When ordered Ge$_{0.125}$Si$_{0.875}$ [Cm, No. 8] is calculated with r²SCAN, the volume is 20 Å³ per atom.

When the antimony (01$\bar{1}$2)–arsenene monolayer interface is calculated with r²SCAN+rVV10 with HSE06 band edges (remark: this method failed a lab check: a barrier's change between two contacts, against spectra), the electron barrier is 0.699 eV and the hole barrier is 1.41 eV.

When Sr2AuGa7 [P-4m2] is calculated with r²SCAN, the resistivity times mean free path along worst axis is 34.2 ×10⁻¹⁶ Ω m².

We ran r²SCAN on Cu$_{2}$F$_{8}$LiNa [I422, No. 97] and found that its electrons per atom (filled shells, Cu 3d) is 8.8, its band centre from the valence band top (filled shells, Cu 3d) is -2.14 eV, its electrons per atom (filled shells, F 2p) is 5.6 and its band centre from the valence band top (filled shells, F 2p) is -2.22 eV.

We ran r²SCAN+rVV10 on Br$_{2}$Hg$_{2}$S$_{2}$Sn [P2$_{1}$/c, No. 14] and found that its electron mass (at 10° from the normal to the bc plane) is 0.32 m_e, its electron mass (along b) is 1.1 m_e and its electron mass (at 10° from c) is 1.6 m_e.

We ran r²SCAN on As substituting for O (4-fold site) in CaTiO3 [Imma] (1 in 24) and found that its net spin moment of the cell is 1 μB and its largest spin moment on one atom is 0.375 μB.

We ran r²SCAN on CuGeP$_{3}$Si [Cm, No. 8] and found that its rms displacement along one axis at 0 K (Cu) is 0.045 Å, its rms displacement along one axis at 0 K (Ge) is 0.040 Å, its rms displacement along one axis at 0 K (Si) is 0.048 Å and its rms displacement along one axis at 0 K (P) is 0.047 Å.

When nickel molybdate (NiMoO$_{4}$) [Cmcm, No. 63] is calculated with r²SCAN+U shifted to the HSE06 gap, the onset of direct absorption at 1 per μm is 4.79 eV, the theoretical onset above band gap is 0.13 eV, the onset of direct absorption at 10 per μm is 4.91 eV, the direct absorption at 589 nm is 0.00 per μm and the efficiency of an ideal solar cell 0.5 μm thick by direct absorption is 0.0 %.

We ran r²SCAN on Cd$_{3}$Mg$_{2}$S$_{4}$Te [R3m, No. 160] and found that its electron effective mass is 0.19 electron masses.

When electrons in Ba2TeSe5 [Cm] is calculated with r²SCAN + spin-orbit coupling (remark: The undoped crystal's own electrons and holes change the coefficient by 10 μV/K or more up to 10¹⁸ per cm³ at 600 K and up to 10¹⁹ at 900 K, and the second set's often at heavier doping and lower temperature too. Those values hang on the gap, and on giving electrons and holes the same relaxation time. r2SCAN usually makes a gap too narrow. HSE06 gives these bands a gap of 0.99 eV), the Seebeck coefficient at 900 K (doping 1e+18 per cm³) is -196 μV/K, the Seebeck coefficient at 900 K (doping 1e+19 per cm³) is -387 μV/K, the Seebeck coefficient at 900 K (doping 1e+20 per cm³) is -252 μV/K and the Seebeck coefficient at 900 K (doping 1e+21 per cm³) is -121 μV/K.

When AgCu$_{3}$Li$_{2}$ [R$\bar{3}$m, No. 166] is calculated with r²SCAN, the theoretical band gap is 0.0 eV.

When Sc6Sn2Si [P-62m] is calculated with r²SCAN, the formation energy is -0.7 eV per atom.

We ran r²SCAN on ordered Hf$_{0.5}$Ti$_{0.5}$Pd$_{2}$ [C2/m, No. 12] and found that its mean Bader charge (Hf) is 1.77 e, its mean Bader charge (Ti) is 1.53 e and its mean Bader charge (Pd) is -0.82 e.

When arsenic pentasulfide (As$_{2}$S$_{5}$) [C2/c, No. 15] (temperature: 300 K) is calculated with r²SCAN+rVV10, the lattice thermal conductivity (c) is 2.1 W/(m K).

When a neutral F vacancy (site 2 of 3) in PtInF6 [P-1] (32-atom cell) is calculated with GGA-PBEsol (remark: doubtful: the average over energy may be far from the value at the Fermi level itself, and can even change the other way), the density of states within about 0.4 eV of the Fermi level is 0.278 states/eV per atom.

We ran r²SCAN on Fe$_{8}$GeSi$_{3}$Ti$_{4}$ [R$\bar{3}$m, No. 166] and found that its electron effective mass is 2.10 electron masses.

When AsC$_{2}$Mn$_{4}$Ni [P$\bar{6}$m2, No. 187] (-0.8% (11$\bar{2}$0) biaxial strain) is calculated with GGA-PBEsol, the magnetic moment is 1.0 μB per atom.

We ran r²SCAN+U on Rb4K2Fe2O5 [C2/m] and found that its theoretical least direct gap is 2.23 eV.

When p-type transport in calcium pyrotantalate (Ca$_{2}$Ta$_{2}$O$_{7}$) [Cmc2$_{1}$, No. 36] is calculated with r²SCAN + spin-orbit coupling, the Seebeck coefficient at 600 K (doping 1e+18 per cm³) is 760 μV/K, the Seebeck coefficient at 600 K (doping 1e+19 per cm³) is 562 μV/K, the Seebeck coefficient at 600 K (doping 1e+20 per cm³) is 364 μV/K and the Seebeck coefficient at 600 K (doping 1e+21 per cm³) is 172 μV/K.

We ran r²SCAN on CsCl-type InRh [Pm$\bar{3}$m, No. 221] (+3% (001) biaxial strain) and found that its volume is 17 Å³ per atom. In the lab, unstrained InRh (Pm-3m) shows a volume of 16.32 Å³/atom (diffraction).

When bismuth telluride (Bi$_{2}$Te$_{3}$) [R$\bar{3}$c, No. 167] is calculated with r²SCAN+rVV10, the electron density of states mass is 0.87 m_e, the effective density of conduction states at 300 K is 2e+19 per cm³, the distance to the next conduction band is 0.25 eV, the hole mass is 0.75 m_e, the hole density of states mass is 1.2 m_e and the effective density of valence states at 300 K is 3.3e+19 per cm³. In the lab, Bi2Te3 (R-3m) shows a hole mass of 0.2 m_e (300 K).

We ran r²SCAN+rVV10 on LaTe$_{3}$TlZn [Cmcm, No. 63] and found that its field gradient Vzz (Tl) is -5.52 ×10²¹ V/m², its field gradient's asymmetry (Tl) is 0.13, its field gradient Vzz (La) is 2.93 ×10²¹ V/m², its field gradient's asymmetry (La) is 0.27, its quadrupole coupling size (La) is 14.6 MHz and its highest NQR line (La) is 3.11 MHz.

We ran r²SCAN on La2PuTaN5 [Cmc21] and found that its field gradient Vzz (Ta) is -22.1 ×10²¹ V/m², its field gradient's asymmetry (Ta) is 0.43, its quadrupole coupling size (Ta) is 1696 MHz and its highest NQR line (Ta) is 357 MHz.

We ran r²SCAN on Ca$_{2}$IrO$_{6}$Ru [C2/m, No. 12] and found that its magnetic moment is 0.0 μB per atom.

When Al$_{19.2}$Ti$_{15.1}$Mg$_{3.4}$O$_{62.3}$ glass is calculated with r²SCAN+rVV10 (remark: a learned potential made the glass), the density is 3.496 g/cm³, the Young's modulus is 132.989 GPa, the mean coordination of the cations is 5.040, the mean bond length is 1.883 Å and the formation energy is -3.236 eV/atom.

When ordered Cs$_{0.5}$Rb$_{0.5}$N$_{3}$ [I422, No. 97] is calculated with r²SCAN shifted to the HSE06 gap, the refractive index at long wavelengths is 1.72, the electronic permittivity is 2.95, the refractive index at 589 nm is 1.75, the birefringence at long wavelengths is 0.342, the birefringence at 589 nm is 0.378 and the Abbe number is 28.

When a gold contact to gallium antimonide (110) is calculated with r²SCAN with HSE06 band edges (remark: this method failed a lab check: a barrier's change between two contacts on one III–V crystal; this method failed a lab check: a barrier's change between two nitrides or other such compounds on Si or Ge), the electron barrier is 0.433 eV and the hole barrier is 0.105 eV. In experiments on Au on GaSb, the Schottky barrier for electrons is 0.6 eV (300 K, vacuum cleaved, photoresponse) and the Schottky barrier for holes is 0.1 eV.

When 1T-cobalt disulfide (double counting: fixed, kelvin: 600) is calculated with PBEsol+DMFT at 600 K with a fixed double counting, the magnetic ions' share of the states at the poorer edge of the gap by DMFT, taken as 0 if there is no gap or a wide band sets it is 0.00 %.

When Ir$_{4}$PdSc$_{5}$ [P4/mmm, No. 123] is calculated with r²SCAN, the unscreened plasma energy of free electrons is 4.23 eV, the least unscreened plasma energy over polarisations is 3.02 eV, the lowest plasmon is 11.52 eV, the plasmonic quality −ε1/ε2 at 633 nm is 0.69, the sunlight absorbed by an opaque piece is 38 % and the daylight through a 10 nm film is 41 %.

We ran AM05 on Y substituting for La (7-fold site) in La3AuS6 [P-1] (1 in 9) (remark: doubtful: it includes the strain energy of another functional's geometry) and found that its substitution energy is 0.3 eV.

We ran r²SCAN on palladium (Pd) and found that its bulk modulus is 182 GPa. In experiments on it, the bulk modulus is 180.8 GPa (fcc).

We ran r²SCAN on K2LiCoH6 [P-3m1] and found that its formation energy is -0.4 eV per atom.